According to DFT (r2SCAN), KRaEuWO6 [F-43m] has a magnetic moment per atom of 0.6 μB per atom.

At the r2SCAN with spin–orbit coupling level, C10H10N4 [P-1, no. 2] shows a VB spin splitting of 0.00 meV, a linear spin-splitting coefficient for holes of 0.00 eV Å, a magnitude of the conduction-band spin splitting of 0.00 meV and a conduction-band spin-splitting coefficient α of 0.00 eV Å.

According to DFT (r2SCAN), WMoNi2 [Pm, no. 6] has a reflectance trough wavelength of 430 nm and a reflectivity at the dip wavelength of 57 %.

At the DFT (r2SCAN) level, a (211) slab of Ge7Si [P-43m, no. 215] (remark: may be polar) shows a specific surface energy of 1.3 J/m².

At the DFT (r2SCAN) level, La2FeN2 [I4/mmm] shows an avg. Bader charge (La) of 1.66 e, an avg. Bader charge (Fe) of 0.11 e and an avg. Bader charge (N) of -1.71 e.

Experiment gives NbB2 (P6/mmm) a resistivity of 12 μΩ cm (C32, hexagonal), a resistivity of 32 μΩ cm (AlB2 type, 298 K) and an electron–phonon coupling constant of 0.36 (polycrystal, by McMillan's formula, McMillan formula from calorimetric Tc and Debye temperature). At the DFT-PBEsol level, AlB2-type NbB2 [P6/mmm] shows an e-ph resistivity at 300 K (I ∥ ab) of 8.622 μΩ·cm, a phonon contribution to the c-axis resistivity at 300 K of 8.386 μΩ·cm, an electron-phonon coupling strength λ of 0.683 and a conduction-electron mean free path at 300 K of 7.677 nm.

Measurements on Mn3O4 (I41/amd) find a net moment of 0.264 μB/atom (the net moment of a spiral magnetic structure, on a single crystal). According to DFT-PBE, Mn3O4 [I4_1/amd, no. 141] (remark: in its own antiferromagnetic order) has a magnetic moment per atom of 0.0 μB per atom.

According to r2SCAN+U, a (31-1) slab of Ca2V3O8 [C2/m, no. 12] (terminated by 2 O over VO) has a calculated surface gap of 0.72 eV.

At the DFT (r2SCAN) level, LaSc5Mg4 [P4/mmm, no. 123] shows a number of interstitial electrons per formula unit of 0.09.

According to r2SCAN+rVV10, CaIn2Bi [P4/mmm] has an elastic stiffness constant C11 of 62.3 GPa, an elastic stiffness constant C12 of 37.4 GPa, an elastic stiffness constant C13 of 31.4 GPa, an elastic stiffness constant C33 of 53.6 GPa, an elastic stiffness constant C44 of 15.9 GPa and an elastic stiffness constant C66 of 18.7 GPa.

At the DFT (r2SCAN) level, CaNb4O8 [Cm, no. 8] shows a K0 of 177 GPa.

In experiments on TiNb2O7 (alloy, C2/m), the refractive index is 2.37 (at 589 nm, spectroscopic ellipsometry). At the DFT (r2SCAN) level, TiNb2O7 [Cm, no. 8] shows a refractive index for light polarized at θ = 35° from z and φ = 180° from x of 2.227, a refractive index for light polarized at θ = 55° from z and φ = 0° from x of 2.236 and a nb of 2.338.

At the HSE06 with spin–orbit coupling level, positive charge carriers (holes) in Ba4ZrTi3O12 [I4mm, no. 107] shows a maximum power factor divided by relaxation time at 300 K of 13 ×10¹⁰ W/(m K² s), a maximum power factor divided by relaxation time at 600 K of 31 ×10¹⁰ W/(m K² s) and a maximum power factor divided by relaxation time at 900 K of 47 ×10¹⁰ W/(m K² s).

According to DD-RSH-CAM with spin-orbit coupling, Ag2MoI4O14 [C2/c, no. 15] (with r2SCAN cell and atomic positions) has a calculated band gap of 4.4 eV.

According to r2SCAN+rVV10, YBi2Cu2O4Te2 [I4/mmm] has a DOS at EF with SOC of 0.17 per eV per atom.

At the DFT-PBEsol level, BeZn4S4Te [R3m] (-2.4% uniaxial strain along [11-20]) shows a lowest optical-branch frequency at the BZ center (negative for an imaginary mode) of 34.09 cm-1.